Calculated properties

PBEsol gives tetragonal Mg₂TiAl [P4/mmm, no. 123] (remark: without LO-TO splitting) a highest optical phonon frequency at Γ of 327 cm⁻¹. LDA gives wurtzite MgTe (remark: without LO-TO splitting) a highest optical phonon frequency at Γ of 268 cm⁻¹. HSE06 gives triclinic Li₂ZnBr₂I₂ [P1, no. 1] (remark: without LO-TO splitting) a highest optical phonon frequency at Γ of 316 cm⁻¹. r²SCAN gives triclinic Cs₂GeP₄O₁₃ [P1̄, no. 2] (remark: without LO-TO splitting) a highest optical phonon frequency at Γ of 1322 cm⁻¹. PET-OMat-S (machine-learned potential) gives hexagonal La₂PdCuGe₂ [P6̄m2, no. 187] (remark: without LO-TO splitting) a highest optical phonon frequency at Γ of 211 cm⁻¹. r2SCAN+D3(BJ) predicts that α-Bi₂SeO₅ (biaxially strained by -0.8% in the (100) plane) (remark: without LO-TO splitting) has a highest optical phonon frequency at Γ of 821 cm⁻¹. HSE06+D3(BJ) predicts that trigonal Cu₂ThBr₆ [P3̄1m, no. 162] (remark: without LO-TO splitting) has a highest optical phonon frequency at Γ of 194 cm⁻¹. PET-MAD-S 1.6+D3(BJ) (machine-learned potential) predicts that FrNaHgS2 [I-4m2] (remark: without LO-TO splitting) has a highest optical phonon frequency at Γ of 274 cm⁻¹. LDA predicts that monoclinic I [P2/c, no. 13] (biaxially strained by -1% in the (001) plane) (remark: without LO-TO splitting) has a highest optical phonon frequency at Γ of 153 cm⁻¹. Measurements on unstrained I (Cmce) find a highest zone-centre phonon of 189.3 cm⁻¹ (Raman spectroscopy). PBEsol gives trigonal SrMnF₆ [P312, no. 149] (remark: without LO-TO splitting) a highest optical phonon frequency at Γ of 610 cm⁻¹. PBEsol gives rhombohedral Au₂Mg₃ [R3̄m, no. 166] (remark: without LO-TO splitting) a highest optical phonon frequency at Γ of 257 cm⁻¹. PBEsol gives Sc4Ga2CN [P-3m1] (remark: without LO-TO splitting) a highest optical phonon frequency at Γ of 567 cm⁻¹. r²SCAN predicts that RbSb(SO4)F2 [Pna21] (remark: without LO-TO splitting) has a highest optical phonon frequency at Γ of 1225 cm⁻¹. BEEF-vdW gives rhombohedral ordered In₀.₆Al₀.₄As₀.₂Sb₀.₈ [R3m, no. 160] (remark: without LO-TO splitting) a highest optical phonon frequency at Γ of 334 cm⁻¹. r2SCANh gives Li5Nb5WO18 [P1] (remark: without LO-TO splitting) a highest optical phonon frequency at Γ of 876 cm⁻¹. r²SCAN predicts that tetragonal LiBO₂ (remark: without LO-TO splitting) has a highest optical phonon frequency at Γ of 969 cm⁻¹. r²SCAN gives orthorhombic YZr₂F₁₁ [Ibam, no. 72] (remark: without LO-TO splitting) a highest optical phonon frequency at Γ of 662 cm⁻¹. PBEsol gives hexagonal BaNiO₃ [P6₃mc, no. 186] (biaxially strained by +1% in the (0001) plane) (remark: without LO-TO splitting) a highest optical phonon frequency at Γ of 638 cm⁻¹. HSE06 predicts that hexagonal ordered Sc₂In₀.₅Al₀.₅ [P6̄m2, no. 187] (remark: without LO-TO splitting) has a highest optical phonon frequency at Γ of 282 cm⁻¹. SG4 predicts that monoclinic ordered Cd₀.₇₅Hg₀.₂₅Se₀.₅S₀.₂₅Te₀.₂₅ [Cm, no. 8] (remark: without LO-TO splitting) has a highest optical phonon frequency at Γ of 253 cm⁻¹. LDA predicts that TaAuAl [P63/mmc] (remark: without LO-TO splitting) has a highest optical phonon frequency at Γ of 344 cm⁻¹. PBEsol gives WAlO4 [Cmmm] (remark: without LO-TO splitting) a highest optical phonon frequency at Γ of 870 cm⁻¹. MACE-MPA-0 (machine-learned potential) predicts that tetragonal B₄CO₄ [I4̄, no. 82] (remark: without LO-TO splitting) has a highest optical phonon frequency at Γ of 1113 cm⁻¹. HSE06 gives rhombohedral MgB₂SiO₆ [R3̄, no. 148] (remark: without LO-TO splitting) a highest optical phonon frequency at Γ of 1286 cm⁻¹. r²SCAN gives T′-La₂PdO₄ [I4/mmm, no. 139] (remark: has imaginary modes; without LO-TO splitting) a highest optical phonon frequency at Γ of 539 cm⁻¹. PBEsol predicts that trigonal BaTiTa₂O₈ [P3̄m1, no. 164] (fixed BaTiV₂O₈ cell) (remark: without LO-TO splitting) has a highest optical phonon frequency at Γ of 1059 cm⁻¹. PET-OMat-S+D3(BJ) (machine-learned potential) predicts that beta-MoSi2 [P6222] (+1.2% biaxial strain in the (10-10) plane) (remark: without LO-TO splitting) has a highest optical phonon frequency at Γ of 416 cm⁻¹. As measured, unstrained MoSi2 (I4/mmm) has a highest zone-centre phonon of 440 cm⁻¹ (Raman scattering). SevenNet-l3i5 (machine-learned potential) gives SC16 GaAs [Pa3̄, no. 205] (+1% uniaxial strain parallel to [001]) (remark: without LO-TO splitting) a highest optical phonon frequency at Γ of 212 cm⁻¹. In the lab, unstrained GaAs (F-43m) shows a highest zone-centre phonon of 268.2 cm⁻¹ (far-infrared ellipsometry). PET-MAD-S 1.6 (machine-learned potential) predicts that tetragonal Ba₃La [P4/mmm, no. 123] (remark: without LO-TO splitting) has a highest optical phonon frequency at Γ of 84 cm⁻¹. PET-OMAD-S (machine-learned potential) predicts that cubic TiN [F4̄3m, no. 216] (remark: without LO-TO splitting) has a highest optical phonon frequency at Γ of 555 cm⁻¹. r²SCAN gives rhombohedral NbV₂C₂ [R3̄m, no. 166] (remark: without LO-TO splitting) a highest optical phonon frequency at Γ of 625 cm⁻¹. r²SCAN predicts that cubic Cu₆SnWSe₈ [F4̄3m, no. 216] (remark: without LO-TO splitting) has a highest optical phonon frequency at Γ of 288 cm⁻¹.